First-principles data

Crystal; Symmetry; Method; Volume [Å^3/atom]; experiment
Ca2MgNSb; P4/mmm, No. 123; DFT-HSE06; 20.7; -
C5H7N5O2S; P21/c, No. 14; r2SCAN+rVV10; 10.3; volume 10.74 Å³/atom (173 K, diffraction)
BaMgPd2; Pmmn, No. 59; DFT-r2SCAN; 25.2; -
Rb2TlTiI6; P-1; r2SCAN+U+rVV10; 42.9; -
GdAuGe; P63mc, No. 186; DFT-r2SCAN; 21.4; -
hexagonal WN; P-6m2, No. 187; OFR2; 10.2; volume 10.23 Å³/atom (diffraction)
LaNiO3; Imma, No. 74; DFT-r2SCAN; 11.1; LaNiO3 (R-3c): volume 11.25 Å³/atom (diffraction)
Cu2ZrSe2S; C2/m; DFT-r2SCAN; 20.5; -